| compound | space group | case | functional | remark | result | measured |
|---|---|---|---|---|---|---|
| Ga2GeO5 | #63 | H in an interstitial position | r²SCAN with HSE06 band edges | - | charge-state transition level (+/−) referenced to the VBM 4.34 eV; charge-state transition level (+/−) under the CBM 0.21 eV | - |
| VPdN2 | #122 | - | PET-OMat-S (machine-learned potential) | - | elastic stiffness coefficient c44 23.58 GPa; ν_H 0.435; isotropic aggregate V_P 5.684 km s⁻¹; transverse acoustic velocity v_T in polycrystalline form 1.928 km s⁻¹; elastic Debye temperature θ_D 284.0 K | - |
| Pd2SbTe | #187 | - | r2SCAN | - | ratio of absorption cross-section to particle volume for a small sphere suspended in water at wavelengths of 400 to 700 nm 24 μm²/μm³; ratio of absorption cross-section to particle volume for a small sphere suspended in water at wavelengths of 700 to 1350 nm 3.6 μm²/μm³ | - |
| NaFeP2O7 | P21/c | - | r²SCAN+U shifted to the HSE06 gap | - | direct absorption edge (α = 1 μm⁻¹) 4.12 eV; computed absorption onset relative to the band gap 0.02 eV; direct absorption edge (α = 10 μm⁻¹) 4.25 eV; direct optical absorption coefficient α at λ = 589 nm 0.00 per μm; photovoltaic efficiency limit of a 0.5 μm film from direct optical transitions 0.0 % | - |
| HfScAu8Zn2 | P-1 | - | PBEsol | - | mean atomic volume 17 A^3/atom | - |
| La4Co3FeO12 | #2 | - | r²SCAN+U | - | m(Fe) 3.90 μ_B | - |
| gallium orthotantalate | #65 | - | PBEsol | - | electron effective mass 0.60 m0 | - |
| ordered Hg0.4Zn0.6S | #160 | - | SevenNet-l3i5 (machine-learned potential) | - | bulk elastic modulus 59 GPa | - |
| CsAg2CrCl8 | P-1 | - | r²SCAN+U+rVV10 | - | hole effective mass at 6° from [10−1] 1.9 m0; hole mass 7° off the (010) normal 12 m0 | - |
| divanadium pentoxide | #62 | - | r²SCAN+rVV10 and r²SCAN | - | Fröhlich polaron coupling constant for holes 2.32; h⁺ polaron binding energy 253 meV; hole polaron effective mass 4.9 m0; average longitudinal optical (LO) phonon energy 106 meV | - |
| zinc blende indium monophosphide | #216 | migration of the Mg interstitial, +2 charge state | r2SCAN | - | 3D migration barrier 1.01 eV | - |
| Ti2Cd | #194 | - | MACE-MPA-0 (machine-learned potential) | - | mean atomic volume 18 A^3/atom | Ti2Cd (I4/mmm): volume 18.36 Å³/atom (diffraction) |
| strontium metavanadate | #12 | Sr vacancy | r²SCAN with HSE06 band edges | The perfect crystal gains by a distortion that a defect or a carrier set off in another calculation, so it is probably unstable at 0 K, and these numbers are for the undistorted form | zero-phonon line for electron capture in charge state +2 2.21 eV; reorganization energy for electron capture by the q = +2 defect 0.95 eV; free-to-bound emission peak (radiative electron capture, initial q = +2) 1.26 eV; emission FWHM at 300 K for electron capture in charge state +2 0.58 eV | - |
| Rb2SnO2 | P212121 | electrons | HSE06+SOC | - | thermoelectric power (TEP) at 300 K with doping of 1e+18 per cubic centimetre -574 uV/K; thermoelectric power (TEP) at 300 K with doping of 1e+19 per cubic centimetre -378 uV/K; thermoelectric power (TEP) at 300 K with doping of 1e+20 per cubic centimetre -201 uV/K; thermoelectric power (TEP) at 300 K with doping of 1e+21 per cubic centimetre -76 uV/K | - |
| Zn(C2NF3)2(AsF6)2 | #14 | - | r²SCAN+rVV10 | - | principal EFG component V_zz at the Zn site -8.31 ×10²¹ V/m²; asymmetry parameter η of the Zn EFG tensor 0.16; absolute value of the nuclear quadrupole coupling constant of zinc 24.5 MHz; highest nuclear quadrupole resonance frequency of zinc 7.32 MHz; principal EFG component V_zz at the As site -4.24 ×10²¹ V/m²; asymmetry parameter η of the As EFG tensor 0.42 | - |
| V3BO6 | #62 | - | r²SCAN+U+rVV10 | - | shear modulus G 102 GPa; Young's modulus 263 GPa | - |